First-principles data

La2BiS5 (space group P2_1, #4) by r2SCAN+rVV10 => formation energy from the elements -1.71 eV atom⁻¹
C16H10Br2F4N6O2 (space group P-1) by r2SCAN+rVV10 => hole effective mass along [010] 1.6 m₀, mh* (25° from a*) 22 m₀
La12GaSi5 (space group Immm) by r2SCAN => La 5d PDOS per atom integrated over occupied states 2.2, EF-referenced center of mass of the occupied La 5d partial DOS -1.42 eV, La 4f PDOS per atom integrated over occupied states 0.1, EF-referenced center of mass of the occupied La 4f partial DOS -1.14 eV, Ga 4s PDOS per atom integrated over occupied states 1.3, EF-referenced center of mass of the occupied Ga 4s partial DOS -5.55 eV
MgCrF6 (space group R-3, #148) by a test of r2SCAN+U's magnetic order (no splitting calculated) (remark: not an altermagnet) => HSE06 mean altermagnetic band splitting 0.000 eV
LaMoO4 (space group Cmcm, #63), T = 300 K by r2SCAN+U => median heat-carrier speed in the most thermally conductive direction 2.6 km s⁻¹, median phonon lifetime (heat-carrying modes, κ_max direction) 5.5 ps
P21/c HfO2(10-1) on P4/nmm Ba2OTe(001) by r2SCAN+rVV10 with HSE06 band edges => ΔEv (HfO2 relative to Ba2OTe) -2.47 eV, ΔEc (HfO2 relative to Ba2OTe) 0.78 eV
Ba2YGeSe5 (space group Cmc2_1, #36) by r2SCAN+rVV10 => density of electronic states at εF 0.045 per eV per atom
HfZrO4 (110) [P-1] [baddeleyite (110)] with an YSi2 (101) [I4_1/amd] overlayer by r2SCAN+rVV10 => closest atomic contact across the interface 2.17 angstrom, interface dipole 0.10 eV
In2Se3 (indium sesquiselenide) (space group I4_1md, #109) by r2SCAN+rVV10 => atomic volume 33.2 Å3/atom [measured: In2Se3 (R-3m): volume = 27.85 Å³/atom (diffraction)]
(11-21) hexagonal niobium disilicide surface by r2SCAN => E_vac − EF 4.32 eV [measured: NbSi2 (P6222): work function = 4.34 eV]
Ga2AlAsTe3 (space group Cm, #8) by HSE06 => atomic volume 28.9 Å3/atom
LaY2As3 (space group Immm, #71) by r2SCAN+rVV10 => volume-normalized absorption cross section of a small nanosphere in water (400–700 nm) 11 μm²/μm³, volume-normalized absorption cross section of a small nanosphere in water (700–1350 nm) 4.2 μm²/μm³
MnP4O12 (space group P2_1, #4) by r2SCAN+U and HSE06 => total (electronic + ionic) dielectric constant 5.7
Ag2Zn6Ga3 (space group P-1, #2) by r2SCAN => EFG Vzz (Ag) -3.25 ×10²¹ V/m², Ag quadrupolar asymmetry parameter ηQ 0.95
Eu6IO12 (space group R-3, #148) by r2SCAN => density of states at the Fermi energy including spin-orbit interaction 0.58 per eV per atom
Mn3InSb5 (space group P6/mmm) by r2SCAN with spin–orbit coupling => magnetic anisotropy energy density -2.33 MJ/m³, MAE -1.1 meV per magnetic atom
orthorhombic perchlorate of potash by r2SCAN => bulk modulus B 22 GPa [measured: bulk modulus = 20.7 GPa (orthorhombic, powder, high-pressure EDXRD)]
euclase (BeAlSiO4(OH)), n-type conduction by HSE06 with spin–orbit coupling => thermopower at 300 K for a doping level of 1e+18 cm⁻³ -396 uV/K, thermopower at 300 K for a doping level of 1e+19 cm⁻³ -206 uV/K, thermopower at 300 K for a doping level of 1e+20 cm⁻³ -66 uV/K
Si (111) with a MoSi2 overlayer by r2SCAN => interfacial energy 1.71 J m⁻²
ordered Ga0.5Al1.5O3 (space group R-3, #148) by r2SCAN => B/G ratio 1.73, longitudinal elastic wave velocity (vl) 9.77 km s⁻¹, vt 5.58 km s⁻¹, average acoustic velocity 6.21 km s⁻¹, θ_Debye 895 K, minimum lattice thermal conductivity 2.7 W m⁻¹ K⁻¹
CuTeSeCl (space group P2_1/c, #14) by r2SCAN+rVV10 => formation energy from the elements -0.40 eV atom⁻¹
Bi2(SeO3)3 (bismuth(III) selenite) (space group P2_1/c, #14), missing Bi atom, Wyckoff position 4e (0.33, 0.13, 0.69), at the chemical potential limit most favorable to the defect by r2SCAN with HSE06 band edges => defect formation energy E^f for a mid-gap Fermi level 1.12 eV
NbO (space group Pm-3m) by r2SCAN => formation energy from the elements -2.22 eV atom⁻¹ [measured: formation enthalpy = -406 kJ/mol (298 K)]
AgSnP2Se6 (space group C2) by r2SCAN+rVV10 => partial DOS of Ag 4d states at EF per eV and Ag atom 0.079, partial DOS of Sn 5s states at EF per eV and Sn atom 0.95, partial DOS of Sn 5p states at EF per eV and Sn atom 0.016, partial DOS of P 3p states at EF per eV and P atom 0.030, partial DOS of Se 4p states at EF per eV and Se atom 0.40